Calculated properties

hexagonal GdHgPd in P-62m, #189 was studied in r2SCAN, where its ΔE_f equals -0.7 eV/atom.
A 2D sheet of ordered In0.5Ga0.5Te was studied in PBE+SOC, where its theoretical band gap equals 1.3 eV.
tetragonal AlCu in P4/mmm, #123 was studied in PBEsol, where its resistivity–mean free path product in the basal plane equals 9.734 10⁻¹⁶ Ω m² and its (ρλ)_c equals 6.861 10⁻¹⁶ Ω m².
monoclinic F6FeLi3 in C2/m, #12 was studied in r2SCAN+U, where its volumetric mass density equals 3.02 g/cc.
NbCo2Al in P4/mmm was studied in PBE, where its cell volume per atom equals 13 Å³/atom.
rhombohedral AuCs3O in R3c, #161 was studied in r2SCAN+rVV10, where its cell volume per atom equals 36 Å³/atom. In the lab, AuCs3O (P63/mmc) shows a volume of 37.49 Å³/atom (diffraction).
The (100) facet of tetragonal As4CZr4 in I4/mmm, #139 (9.3 Å film) was studied in PBE (remark: doubtful: it includes the strain energy of another functional's geometry), where its specific surface energy equals 0.5 J m⁻².
Within r2SCAN, tetragonal Mg3Sn in I4/mmm, #139 is found to have a volumetric mass density of 3.55 g/cc, a decomposition energy (negative if stable) of 88 meV/atom, an atomization energy per atom of 2.21 eV/atom and a N(E_F) of 0.34 per eV per atom.
tetragonal Al in I4/mmm, #139 was studied in PBEsol, where its incompressibility equals 82 GPa. Experimentally, Al (Fm-3m) has a bulk modulus of 70 GPa (typical value).
Within r2SCAN, SnPO3F in Cc is found to have a ΔE_f of -2.2 eV/atom.
Ga4TeSe2S in P3m1 was studied in LDA, where its theoretical largest E_g near the Fermi energy equals 0.242 eV and its theoretical energy gap between occupied and unoccupied states equals 0.242 eV.
Within PBE+D3(BJ), orthorhombic AlB7N8 in Imm2, #44 (at 8 GPa) (remark: doubtful) is found to have a directional harmonic mean hole mass ⟨1/m_h*⟩⁻¹ of 1.279 m₀.